Computed values

crystal, symmetry, case, theory, remark, result, experimental value
tantalum niobium sulfide Ta3NbS8, Cm, "neutral S vacancy (site 2 of 4), vs. pure elements, 24 atoms/cell", LDA, doubtful: it includes the strain energy of another functional's geometry, defect formation energy 3.03 eV, -
sodium gold antimonide NaAuSb, P63/mmc, -, r2SCAN, -, volume per atom 24.7 Å³/atom, -
scandium beryllium silicide Sc3Be2Si4, P-62m, -, r2SCAN, -, net magnetization 0.00 Bohr magnetons per atom, -
Li-Mg-Ga compound LiMg2Ga2, P4/m, -, PBEsol, -, volume per atom 17.9 Å³/atom, -
La-Pd-Ga compound LaPdGa2, Cmcm, -, r2SCAN, -, volume per atom 20.3 Å³/atom, -
L12 zirconium trialuminide, Pm-3m, -, LDA, -, minimum optical phonon frequency ω_min at the Γ point (imaginary modes negative) 216.0 cm⁻¹, -
GaO(OH) (gallium oxyhydroxide), R3m, -, r2SCAN+rVV10, -, mass per unit volume 4.90 g cm⁻³; cohesive energy (E_coh) 4.52 eV per atom, "GaO(OH) (orthorhombic, Pnma): density 5.2 g/cm³"
vanadium molybdenum carbide VMoC2, R-3m, 9 GPa, SCAN, -, theoretical band-gap energy 0.00 eV, -
SiO2 (silicon dioxide), I41/amd, 4 GPa, vdW-DF, -, relative enthalpy ΔH vs. the P41212 polymorph 123.4 meV/atom, -
PbMn19O20, P1, -, r2SCAN+U, -, theoretical band-gap energy 1.54 eV, -
Pb3Rb4P4S15, P1, -, PBEsol, -, volume per atom 27.4 Å³/atom, -
MoF4, Fddd, -, r2SCAN+rVV10, -, volume per atom 11.3 Å³/atom, -
rock-salt RbF, Fm-3m, "(001) surface, 23.0 Å film", r2SCAN, -, E_surf 0.19 J/m², -
RuNiLaBaO6, Cm, -, r2SCAN+U, -, mass per unit volume 7.01 g cm⁻³, -
Heusler AlPd2Hf, -, -, PBEsol, -, bulk modulus B_0 174 GPa, -
WMoC, P3m1, on the lattice of HfMoC, r2SCAN, -, minimum optical phonon frequency ω_min at the Γ point (imaginary modes negative) 123.8 cm⁻¹; phonon-limited basal-plane resistivity at 300 K 33.84 micro-ohm cm; phonon-limited electrical resistivity ρ_c at 300 K 22.86 micro-ohm cm; λ_e-ph 0.905; average distance an electron travels between collisions at 300 K 2.940 nm, -
Fe2Sr3O5Br2, I4/mmm, -, PBE, -, mass per unit volume 4.64 g cm⁻³; decomposition energy (negative if stable) -14 meV/atom; cohesive energy (E_coh) 4.84 eV per atom, -
ZnO2 (zinc peroxide), Pa-3, -, HSE06, -, theoretical band-gap energy 4.47 eV, "ZnO2 (Pa-3): band gap 4.6 eV (nanostructure, optical absorption)"
yttrium scandium gallium nitride YScGaN3, P3m1, -2.25% biaxial strain parallel to (0001), PBEsol, -, volume per atom 11.2 Å³/atom, -
rhodium niobium oxide RhNbO4, C2/m, -, r2SCAN, -, volume per atom 11.2 Å³/atom, -
strontium chromium oxide Sr3Cr2O5, Immm, "double counting: following, kelvin: 600", PBEsol+DMFT at 600 K, -, magnetic-ion contribution to the states at the poorer edge of the DMFT gap (0 if there is no gap or a wide band sets it) 63 %, -
vanadium ruthenium silicide V2RuSi, F-43m, -, r2SCAN, -, flat-surface solar absorptance 49 %; −Re(ε)/Im(ε) at a wavelength of 633 nm 0.00; optical reflectivity at a wavelength of 633 nm 55 %; visible light transmission (VLT) at 10 nm film thickness 12 %; variation of reflectance R with polarisation at 633 nm 0 points; average interband ε_2 from 800 to 2500 nm 11.8, -
W-Mo compound W4Mo, I4/m, -, r2SCAN, -, volume per atom 15.8 Å³/atom, -
tetragonal diplatinum silicide, -, 3 GPa, r2SCAN, -, electrical resistivity at 300 K 4.1 micro-ohm cm, "Pt2Si (I4/mmm): resistivity 35.2 μΩ cm (film, 295 K, four-point probe)"